[GGA-PBEsol] GeSn6C [Amm2]: V/N = 27.9 Å3/atom
[MACE-MPA-0 (machine-learned potential)] davemaoite (calcium metasilicate) [Pm-3m]: V/N = 9.4 Å3/atom [measured: CaSiO3 (P-1): volume = 12.56 Å³/atom (diffraction)]
[HSE] V3RuN [Pm-3m]: V/N = 11.5 Å3/atom
[r²SCAN+D3(BJ)] C2As2F12N2Te4 [P21/c], at 4 GPa: V/N = 15.8 Å3/atom
[r²SCAN+U] Y2Mo1.5Ti0.5O7 [Fd-3m], random alloy (remark: The cell didn't keep the structure that is given, since the atoms of one kind of site moved 0.10 Å together, so its values are those of a distorted form): V/N = 12.2 Å3/atom
[PBEsol+D3(BJ)] CuCd2InSe4 [Cm]: V/N = 25.1 Å3/atom
[r²SCAN] CaFe2O4-type BaEr2O4: V/N = 15.1 Å3/atom
[OFR2] MgCdSc3Ag [I4/mmm]: V/N = 21.0 Å3/atom
[r²SCAN] VCr3Al2C2 [P3m1]: V/N = 11.4 Å3/atom
[GGA-PBEsol] In3PAs2 [Pm], Pm ordering, 50% unlike pairs: V/N = 27.3 Å3/atom
[r²SCAN] W7Ge3 [P42/m]: V/N = 15.4 Å3/atom
[r²SCAN] HfPdAg [P4/nmm]: V/N = 17.7 Å3/atom